According to r²SCAN, Ti2Nb intermetallic in P-3m1, trigonal has a formation energy of 0.07 eV atom⁻¹.
According to GGA-PBEsol, hexagonal trilithium phosphide ((0001) biaxial strain, ε = -1%) has a lattice constant a of 4.159 Å, a length of lattice vector c of 7.511 Å, a D_calc of 1.529 g/cm3, a shortest P nearest-neighbour distance of 2.401 Å and a strain perpendicular to the (0001) plane of 0.076 %. Experiment gives unstrained Li3P (Na3As type, P63/mmc) a = 4.273 Å and a density of 1.43 g/cm³ (298 K).
At the GGA-PBEsol level, β-lithium aluminide ((001) biaxial strain, ε = -1%) (remark: doubtful) shows an electrical resistivity at 300 K of 32.7 micro-ohm cm. Experiment gives unstrained LiAl (Fd-3m) a resistivity of 21 μΩ cm (295 K).
According to HSE, CaGaSiH in P3m1, trigonal has a theoretical Eg (direct) of 1.814 eV.
At the GGA-PBE level, CaBeCdP2 in P21/m shows a D_calc of 3.83 g/cm3, a decomposition energy (negative if stable) of 65 meV atom⁻¹ and a cohesive energy of 3.28 eV atom⁻¹.
According to GGA-PBE, H3POF6 in R3, rhombohedral has a D_calc of 1.90 g/cm3, a decomposition energy (negative if stable) of -14 meV atom⁻¹ and a cohesive energy of 3.87 eV atom⁻¹.
At the r²SCAN level, Na7NbSiSe8 in P2_1, monoclinic shows a D_calc of 3.43 g/cm3, a decomposition energy (negative if stable) of 4 meV atom⁻¹ and a cohesive energy of 3.43 eV atom⁻¹.
According to r²SCAN+D3(BJ), the scandium carbide ScC2 in P6/mmm, hexagonal (at the lattice parameters of ScB2) has a near-Fermi-level density of states (DOS, window half-width ≈ 0.2 eV) of 0.466 states/eV per atom, an avg. Fermi velocity vF of 6.265 10⁵ m/s, a direction-averaged Drude plasma frequency of 7.736 eV, a bare in-plane plasma frequency ωp,ab of 8.546 eV, an intraband plasma energy for polarisation parallel to the c axis of 5.784 eV and an orientationally averaged ρλ figure of merit of 5.998 10⁻¹⁶ Ω m².